## CSe [Pnma], at 0.5 GPa
rev-vdW-DF2 results
calculated direct band gap: 1.933 eV

## calcium metagermanate wollastonite, (001) in-plane biaxial strain of +2.4%, no out-of-plane cell relaxation
DFT-HSE06 results
calculated direct band gap: 5.279 eV

## monoclinic Cu2GeS3 [Cc], +1.12% shear strain between [001] and [010]
DFT-HSE06 results
calculated direct band gap: 1.444 eV
strain energy per atom: 0.255 meV atom⁻¹
shear stress σ<sub>s</sub>: 0.441 GPa
measured: unstrained Cu2GeS3 (Cc): band gap 1.59 eV (exciton photoluminescence)

## Ca3GeO [Imma], +2.25% biaxial strain in the (001) plane
DFT-HSE06 results
calculated direct band gap: 0.589 eV
strain energy per atom: 9.162 meV atom⁻¹
direction-averaged in-plane stress σ<sub>ip</sub> (positive for tension): 2.979 GPa
measured: unstrained Ca3GeO (Imma): band gap 0.8 eV (powder, diffuse reflectance)